Task: estimate the r2SCAN+SOC result for Ba$_2$SnGe [Amm2] (under biaxial strain of +2.25% in the (001) plane).
Answer: average DOS within approximately ±0.2 eV of the Fermi level 0.266 states/eV per atom and average Fermi velocity 3.328 10⁵ m/s

Q: What does DFT-PBEsol give for MgSc$_3$Ru$_2$ [P4/mmm]?
A: The average DOS within approximately ±0.2 eV of the Fermi level is 0.626 states/eV per atom, the ħω_p (directional average) is 4.652 eV, the ω$_p$ (basal plane) is 4.505 eV, the intraband plasma frequency ω$_p$ (E ∥ c) is 4.932 eV, the ⟨ρλ⟩ (orientational average) is 12.09 10⁻¹⁶ Ω m² and the (ρλ)_ab is 12.62 10⁻¹⁶ Ω m².

Task: estimate the DFT (LDA) result for VTl2F4 [I4/mmm].
Answer: average DOS within approximately ±0.2 eV of the Fermi level 0.402 states/eV per atom, spin polarization around the Fermi energy 80.59 % and maximum spin magnetic moment on a single atom 2.824 μB

Task: estimate the rVV10 result for Ta2Se [P4/nmm].
Answer: average DOS within approximately ±0.2 eV of the Fermi level 0.718 states/eV per atom

Task: estimate the r2SCAN+rVV10 result for AsSb$_2$Se$_4$ [R-3m].
Answer: average DOS within approximately ±0.2 eV of the Fermi level 0.397 states/eV per atom

Q: What does optB86b-vdW give for a (11-20) slab of V$_4$W [R-3m] (t$_{film}$ = 8.5 Å)?
A: The average DOS within approximately ±0.2 eV of the Fermi level is 1.314 states/eV per atom.

Task: estimate the BEEF-vdW result for Ca$_2$AuIn$_3$ [Cm].
Answer: average DOS within approximately ±0.2 eV of the Fermi level 0.402 states/eV per atom

Q: What does MS-B86bl give for MnCoC$_2$ [Pm]?
A: The average DOS within approximately ±0.2 eV of the Fermi level is 0.488 states/eV per atom, the average Fermi velocity is 3.074 10⁵ m/s, the spin polarization around the Fermi energy is 23.28 % and the maximum spin magnetic moment on a single atom is 2.600 μB.

Q: What does DFT-HSE06 give for Co$_3$Ni$_2$ [P4/mmm] (under biaxial strain of +0.75% in the (110) plane)?
A: The average DOS within approximately ±0.2 eV of the Fermi level is 0.407 states/eV per atom, the spin polarization around the Fermi energy is -50.26 % and the maximum spin magnetic moment on a single atom is 2.125 μB.

Q: What does DFT-PBEsol give for Ca$_2$RhAgGa [Imm2] (cell parameters taken from Ca$_2$RhCuGa)?
A: The average DOS within approximately ±0.2 eV of the Fermi level is 0.475 states/eV per atom.

Q: What does DFT-r2SCAN give for the (110) surface of Hf4ZrC2N3 [C2/m] (9.1 Å film)?
A: The average DOS within approximately ±0.2 eV of the Fermi level is 0.322 states/eV per atom.

Q: What does DFT-PBEsol give for ZrNiSi$_2$ [P4/nmm]?
A: The average DOS within approximately ±0.2 eV of the Fermi level is 0.623 states/eV per atom, the Hill-averaged shear modulus G$_H$ is 91.76 GPa, the Hill-averaged Young's modulus is 227.3 GPa, the elastic stiffness constant C$_{11}$ is 252.3 GPa, the elastic stiffness constant C$_{12}$ is 92.59 GPa and the elastic stiffness constant C$_{13}$ is 106.1 GPa.

Q: What does MS-B86bl give for Zr4GeSi [I422] (-3% biaxial strain in the (100) plane)?
A: The average DOS within approximately ±0.2 eV of the Fermi level is 0.456 states/eV per atom, the strain energy is 30.83 meV atom⁻¹ and the mean in-plane normal stress in the tension-positive convention is -8.666 GPa.

Q: What does DFT-HSE06 give for V$_2$Al [I4/mcm]?
A: The average DOS within approximately ±0.2 eV of the Fermi level is 0.339 states/eV per atom, the spin polarization around the Fermi energy is 10.59 % and the maximum spin magnetic moment on a single atom is 0.502 μB.

Q: What does v2-sregTM give for Fe$_5$Pt$_4$Ni [Pmmm]?
A: The average DOS within approximately ±0.2 eV of the Fermi level is 0.596 states/eV per atom, the spin polarization around the Fermi energy is -39.67 % and the maximum spin magnetic moment on a single atom is 2.931 μB.

Q: What does HISS+SOC give for Sr$_2$PdAl [R3m]?
A: The average DOS within approximately ±0.2 eV of the Fermi level is 0.668 states/eV per atom and the average Fermi velocity is 5.045 10⁵ m/s.

Task: estimate the rMS-RPBEl result for Ir$_3$RhPt$_2$ [P3m1].
Answer: average DOS within approximately ±0.2 eV of the Fermi level 1.555 states/eV per atom

Task: estimate the DFT (LDA) result for the (001) surface of Ba2PdO3 [Immm] (6.6 Å film).
Answer: average DOS within approximately ±0.2 eV of the Fermi level 0.181 states/eV per atom

Q: What does DFT (LDA) give for a (10-10) slab of PdPtSb$_2$ [P-3m1] (t$_{film}$ = 14.3 Å)?
A: The average DOS within approximately ±0.2 eV of the Fermi level is 0.417 states/eV per atom.

Q: What does DFT-HSE06 give for AuAg$_4$Sn [C2/m]?
A: The average DOS within approximately ±0.2 eV of the Fermi level is 0.242 states/eV per atom, the Hill-averaged shear modulus G$_H$ is 29.66 GPa, the Hill-averaged Young's modulus is 80.30 GPa, the ν$_{VRH}$ is 0.354, the longitudinal wave speed c$_L$ in a polycrystal is 3.426 km s⁻¹ and the isotropic aggregate V$_S$ is 1.630 km s⁻¹.

Q: What does DFT-r2SCAN give for Ti$_2$Fe$_2$Rh$_2$ZnAl [P-4m2] (remark: doubtful)?
A: The average DOS within approximately ±0.2 eV of the Fermi level is 0.567 states/eV per atom, the spin polarization around the Fermi energy is -73.90 % and the maximum spin magnetic moment on a single atom is 1.253 μB.

Task: estimate the AM05 result for Ti$_3$Fe$_4$Ga [P4/mmm] (remark: doubtful).
Answer: average DOS within approximately ±0.2 eV of the Fermi level 0.668 states/eV per atom

Task: estimate the MS-PBEl result for ScHfIrCo [F-43m] (under biaxial strain of -1% in the (110) plane).
Answer: average DOS within approximately ±0.2 eV of the Fermi level 0.327 states/eV per atom, average Fermi velocity 4.898 10⁵ m/s, spin polarization around the Fermi energy 64.16 % and maximum spin magnetic moment on a single atom 1.382 μB

Task: estimate the BEEF-vdW result for a (11-20)-cut slab of SrCaRhGa (~11 Å thick, indexed on the ordered crystal's axes).
Answer: average DOS within approximately ±0.2 eV of the Fermi level 0.670 states/eV per atom

Task: estimate the WC result for Mg4Pt3AuGa2 [C2] (+2% biaxial strain in the (001) plane).
Answer: average DOS within approximately ±0.2 eV of the Fermi level 0.316 states/eV per atom, strain energy 7.431 meV atom⁻¹ and mean in-plane normal stress in the tension-positive convention 3.214 GPa

Q: What does vdW-DF-cx give for TiIr$_2$Ga [I4/mmm]?
A: The average DOS within approximately ±0.2 eV of the Fermi level is 0.252 states/eV per atom and the average Fermi velocity is 7.320 10⁵ m/s.

Task: estimate the DFT (LDA) result for PtZrSe$_3$Te [Pm] (-0.75% uniaxial deformation along [001]).
Answer: average DOS within approximately ±0.2 eV of the Fermi level 0.197 states/eV per atom

Task: estimate the DFT-r2SCAN result for TiLiB [Cmcm].
Answer: average DOS within approximately ±0.2 eV of the Fermi level 0.568 states/eV per atom

Q: What does DFT-PBEsol give for YNi$_2$B$_2$C [I4/mmm] (biaxially strained by +2.4% in the (100) plane, cell otherwise fixed)?
A: The average DOS within approximately ±0.2 eV of the Fermi level is 0.530 states/eV per atom, the ħω_p (directional average) is 4.528 eV, the ⟨ρλ⟩ (orientational average) is 9.905 10⁻¹⁶ Ω m², the strain energy is 15.82 meV atom⁻¹ and the mean in-plane normal stress in the tension-positive convention is 9.434 GPa.
Experimentally, unstrained YNi2B2C (I4/mmm) has a plasma energy of 4.25 eV (by reflectance and electron energy loss).

Q: What does mBEEF give for Ti$_5$Nb [Amm2]?
A: The average DOS within approximately ±0.2 eV of the Fermi level is 1.234 states/eV per atom.

Q: What does DFT-r2SCAN give for NiCuSn [I4/mmm]?
A: The average DOS within approximately ±0.2 eV of the Fermi level is 0.396 states/eV per atom.

Task: estimate the rev-vdW-DF2 result for Zn$_2$ZrTi [P4mm].
Answer: average DOS within approximately ±0.2 eV of the Fermi level 0.808 states/eV per atom and average Fermi velocity 3.024 10⁵ m/s